## orthorhombic manganese titanium nitride MnTiN₂ in #33
r²SCAN results
modulus of elasticity in shear: 51 GPa
Young's modulus E: 136 GPa

## tetragonal intermetallic La₅Pt₂Ag in #140
r²SCAN results
modulus of elasticity in shear: 7.5 GPa
Young's modulus E: 21.4 GPa
transverse contraction ratio: 0.42
D_calc: 8.45 g cm⁻³
bulk modulus: 44.4 GPa
universal anisotropy index A^U: 0.55

## claudetite II (As₂O₃)
r2SCAN+rVV10 results
modulus of elasticity in shear: 14.0 GPa
Young's modulus E: 34.4 GPa
transverse contraction ratio: 0.23
D_calc: 4.11 g cm⁻³
bulk modulus: 18.4 GPa
universal anisotropy index A^U: 1.4
measured: density = 4020 kg/m³, or 4.02 g/cm³ (monoclinic (claudetite II)), bulk modulus = 15.4 GPa (fitted together with its high-pressure forms, by compression); As2O3 (amorphous): shear modulus = 4.5 GPa, Young's modulus = 11.9 GPa, Poisson's ratio = 0.32

## Ni6AlSi in P4/mmm
r²SCAN results
modulus of elasticity in shear: 84.2 GPa
Young's modulus E: 224 GPa
transverse contraction ratio: 0.33
D_calc: 7.88 g cm⁻³
bulk modulus: 218 GPa
universal anisotropy index A^U: 2.1

## Ta3GeB in Cmcm
r²SCAN results
modulus of elasticity in shear: 115 GPa
Young's modulus E: 294 GPa
transverse contraction ratio: 0.28
D_calc: 13.9 g cm⁻³
bulk modulus: 222 GPa
universal anisotropy index A^U: 0.74

## orthorhombic lanthanum gold telluride LaAuTe₂ in #57
r2SCAN+rVV10 results
modulus of elasticity in shear: 20.6 GPa
Young's modulus E: 54.4 GPa
transverse contraction ratio: 0.32
D_calc: 8.41 g cm⁻³
bulk modulus: 49.2 GPa
universal anisotropy index A^U: 0.60

## tetragonal zirconium molybdenum silicide Zr₂MoSi₂ in #127
r²SCAN results
modulus of elasticity in shear: 110 GPa
Young's modulus E: 272 GPa
transverse contraction ratio: 0.24
D_calc: 6.49 g cm⁻³
bulk modulus: 171 GPa
universal anisotropy index A^U: 0.27

## triclinic lanthanum bismuth oxide La₄Bi₂O₉ in #1
r²SCAN results
modulus of elasticity in shear: 24 GPa
Young's modulus E: 63 GPa

## rhombohedral magnesium hafnium fluoride MgHfF₆ in #148
r²SCAN results
modulus of elasticity in shear: 24.6 GPa
Young's modulus E: 43.2 GPa
transverse contraction ratio: -0.12
D_calc: 4.37 g cm⁻³
bulk modulus: 7.7 GPa
universal anisotropy index A^U: 3.8

## tetragonal intermetallic YSc₄Ni₅ in #123
r²SCAN results
modulus of elasticity in shear: 47.0 GPa
Young's modulus E: 124 GPa
transverse contraction ratio: 0.31
D_calc: 5.75 g cm⁻³
bulk modulus: 110 GPa
universal anisotropy index A^U: 0.06

## tetragonal intermetallic Ba₂CaAu₂ in #127
r²SCAN results
modulus of elasticity in shear: 11.6 GPa
Young's modulus E: 30.7 GPa
transverse contraction ratio: 0.33
D_calc: 6.84 g cm⁻³
bulk modulus: 29.3 GPa
universal anisotropy index A^U: 0.53

## orthorhombic lithium manganese selenide LiMnSe₂ in #60
r²SCAN results
modulus of elasticity in shear: 24 GPa
Young's modulus E: 64 GPa

## trigonal lead bismuth telluride Pb₂Bi₂Te₅ in #164
r2SCAN+rVV10 results
modulus of elasticity in shear: 14.6 GPa
Young's modulus E: 37.6 GPa
transverse contraction ratio: 0.29
D_calc: 7.70 g cm⁻³
bulk modulus: 27.5 GPa
universal anisotropy index A^U: 2.6
measured: Pb2Bi2Te5 (Pb2Bi2Se5 type, P-3m1): density = 8.1 g/cm³ (film, from lattice parameters, electron diffraction)

## hexagonal Zr₃NiIrPtAl₃ in #174
r²SCAN results
modulus of elasticity in shear: 67.7 GPa
Young's modulus E: 178 GPa
transverse contraction ratio: 0.32
D_calc: 8.70 g cm⁻³
bulk modulus: 163 GPa
universal anisotropy index A^U: 1.6

## monoclinic AuSbAs₂ in #12
r²SCAN results
modulus of elasticity in shear: 35.3 GPa
Young's modulus E: 91.1 GPa
transverse contraction ratio: 0.29
D_calc: 8.63 g cm⁻³
bulk modulus: 69.8 GPa
universal anisotropy index A^U: 1.9

## tetragonal intermetallic VFe₂Pd₉ in #123
r²SCAN results
modulus of elasticity in shear: 76.2 GPa
Young's modulus E: 201 GPa
transverse contraction ratio: 0.32
D_calc: 10.7 g cm⁻³
bulk modulus: 187 GPa
universal anisotropy index A^U: 0.85

## Cd(NO3)2·4H2O in Fdd2
r2SCAN+rVV10 results
modulus of elasticity in shear: 12.1 GPa
Young's modulus E: 31.6 GPa
transverse contraction ratio: 0.31
D_calc: 2.69 g cm⁻³
bulk modulus: 26.8 GPa
universal anisotropy index A^U: 0.31
measured: density = 2.455 g/cm³ (rhombic, 290 K)

## monoclinic europium osmium silicide EuOsSi₂ in #11
r²SCAN results
modulus of elasticity in shear: 64 GPa
Young's modulus E: 164 GPa

## tetragonal intermetallic ZrGa₃ in #139
r²SCAN results
modulus of elasticity in shear: 82.4 GPa
Young's modulus E: 198 GPa
transverse contraction ratio: 0.20
D_calc: 7.25 g cm⁻³
bulk modulus: 109 GPa
universal anisotropy index A^U: 0.41

## monoclinic indium ruthenium oxide InRuO₄ in #13
r²SCAN results
modulus of elasticity in shear: 75 GPa
Young's modulus E: 199 GPa

## monoclinic Mg₂Si₂As₃P in #5
r²SCAN results
modulus of elasticity in shear: 33.6 GPa
Young's modulus E: 86.6 GPa
transverse contraction ratio: 0.29
D_calc: 3.29 g cm⁻³
bulk modulus: 68.2 GPa
universal anisotropy index A^U: 1.1

## Ca4Cu in C2/m
r²SCAN results
modulus of elasticity in shear: 7 GPa
Young's modulus E: 20 GPa

## monoclinic Sc₆AsSe₅ in #12
r²SCAN results
modulus of elasticity in shear: 48 GPa
Young's modulus E: 121 GPa

## orthorhombic barium scandium oxide Ba₂Sc₂O₅ in #46
r²SCAN results
modulus of elasticity in shear: 50.6 GPa
Young's modulus E: 131 GPa
transverse contraction ratio: 0.30
D_calc: 5.03 g cm⁻³
bulk modulus: 108 GPa
universal anisotropy index A^U: 0.22